MgCd2Se3 [Imm2] was studied in r2SCAN+rVV10, where its bulk modulus K equals 53 GPa. Within r2SCAN, IrBiSb [P21/c] is found to have a bulk modulus K of 115 GPa. Within r2SCAN, SrGa12O19 [P63mc] is found to have a bulk modulus K of 189 GPa. Within r2SCAN, Heusler Ni2MnSn [Fm-3m] is found to have a bulk modulus K of 153 GPa. Bi3MnO7 [Pm] was studied in r2SCAN+U, where its bulk modulus K equals 92 GPa. CeVO4 [C2/m] was studied in r2SCAN, where its bulk modulus K equals 94 GPa. As measured, CeVO4 (zircon, I41/amd) has a bulk modulus of 125 GPa (powder, 300 K, high-pressure synchrotron XRD). Within r2SCAN, NbCuGe [P4/nmm] is found to have a bulk modulus K of 179 GPa. Cu8Al [I4/mmm] was studied in GFN1-xTB (tight binding), where its bulk modulus K equals 59 GPa. Ca3SbBr2Cl [P4/mmm] was studied in PBEsol, where its bulk modulus K equals 34 GPa. Within PBEsol, LaAgGa2Al [Imm2] is found to have a bulk modulus K of 84 GPa. BeO [F-43m] was studied in r2SCAN, where its bulk modulus K equals 225 GPa. Experimentally, BeO (P63mc) has a bulk modulus of 220 GPa. MgTaPd6 [P4/mmm] was studied in HISS, where its bulk modulus K equals 170 GPa.